Compound  Space group  System  Functional  Remark  Result  measured
AgS3Br  P-1  -  hybrid DFT (HSE06)  -  calculated least direct gap 2.92 eV; calculated band gap with spin-orbit coupling 2.44 eV  -
β-W-type Nb₃In  -  uniaxial strain ∥ [110]: -0.75%  PET-OMat-S (machine-learned potential)  -  volume 19.0 Å³/atom  unstrained Nb3In (Pm-3n): volume = 18.64 Å³/atom (diffraction)
monoclinic Zr₂Mo₂Si  No. 12  -  DFT (r2SCAN)  -  formation energy -0.36 eV/atom  -
Mg2LiAlTe4  I-42m  -  DFT (LDA)  doubtful: it includes the strain energy of another functional's geometry  formation energy -0.75 eV/atom  -
TbTe(100) (Fm3̄m) on an InGaZnO₄(112̄0) (R3m) substrate  -  -  r2SCAN+rVV10  this method failed a lab check: work of separation  work of separation 1.83 J/m²  -
tetragonal Ba₂EuO₄  No. 139  -  hybrid DFT (HSE06)  -  calculated gap of one spin 4.97 eV  -
orthorhombic LiTlThSe₃  No. 63  -  r2SCAN+rVV10  -  energy above hull 21 meV/atom; cohesive energy 4.55 eV/atom; density 6.78 g/cm³; formation energy with spin-orbit coupling -1.448 eV/atom  -
Ni2HfSb  P63/mmc  -  DFT (r2SCAN)  -  resistivity at 300 K (a) 37 μΩ cm; resistivity at 300 K (c) 120 μΩ cm  -
hexagonal Sc₃Pt₂Au₃  No. 189  -  DFT (r2SCAN)  -  mean Bader charge (Sc) 1.71 e; mean Bader charge (Pt) -1.44 e; mean Bader charge (Au) -0.75 e  -
HfTi3Fe4  P4/mmm  -  DFT (r2SCAN)  -  resistivity times mean free path along worst axis 30.4 ×10⁻¹⁶ Ω m²  -
tetragonal TlAg₂InTe₄  No. 82  -  r2SCAN+rVV10  -  band centre from the valence band top (filled shells, In 5s) -6.22 eV; electrons per atom (filled shells, In 5p) 1.7; electrons per atom (filled shells, Te 5s) 1.7; band centre from the valence band top (filled shells, Te 5s) -11.27 eV; electrons per atom (filled shells, Te 5p) 4.4; band centre from the valence band top (filled shells, Te 5p) -2.60 eV  -
monoclinic YAgSn₂Se₄  No. 10  n-type conduction  r2SCAN with spin–orbit coupling  The undoped crystal's own electrons and holes change the coefficient by 10 μV/K or more up to 10¹⁸ per cm³ at 600 K and up to 10¹⁹ at 900 K, and the second set's often at heavier doping and lower temperature too. Those values, of which some even have their sign reversed, hang on the gap, and on giving electrons and holes the same relaxation time. r2SCAN usually makes a gap too narrow. HSE06 gives these bands a gap of 0.90 eV  highest power factor over relaxation time (300 K) 19 ×10¹⁰ W/(m K² s); highest power factor over relaxation time (600 K) 45 ×10¹⁰ W/(m K² s); highest power factor over relaxation time (900 K) 73 ×10¹⁰ W/(m K² s)  -